Calculated properties

- rocksalt PbTe: PET-OMAD-S (machine-learned potential) mean linear thermal expansion coefficient at 300 K 24.40 10⁻⁶/K, mean Grüneisen parameter at 300 K 2.427, heat capacity at constant pressure at 300 K 52.02 J/(mol K), entropy at 298.15 K 110.44 J/(mol K) [experiment: linear thermal expansion coefficient 19.6 10⁻⁶/K (rock salt, 300 K, synchrotron powder XRD), Grüneisen parameter 2.03 (rocksalt, X-ray diffraction), heat capacity 50.7 J/(mol K), standard entropy 110 J/(mol K) (298 K)]
- rhombohedral BeCu in R-3m: PET-OMAD-S (machine-learned potential) mean linear thermal expansion coefficient at 300 K 14.76 10⁻⁶/K, mean Grüneisen parameter at 300 K 1.677, heat capacity at constant pressure at 300 K 42.28 J/(mol K), entropy at 298.15 K 46.00 J/(mol K)